Calculated properties

As measured, NbSe2 (P63/mmc) has a plasma energy of 2.71 eV (in the basal plane, from the integrated optical conductivity, on a single crystal). With r2SCAN+rVV10, from the optical spectrum, we obtain for 4H-niobium diselenide (P-6m2, No. 187) a plasma frequency ωp of the free electrons of 1.41 eV.
With r2SCAN, from the optical spectrum, we obtain for Ca9Bi3N2 (P-3m1, No. 164) a plasma frequency ωp of the free electrons of 2.11 eV.
Calculations on NiAs-type scandium monotelluride (wavelength: 633, thickness: 10) with r2SCAN, from the optical spectrum yield a plasma frequency ωp of the free electrons of 3.13 eV.
With r2SCAN, from the optical spectrum, we obtain for Co3AlSi5 (C2/c, No. 15) a plasma frequency ωp of the free electrons of 5.08 eV.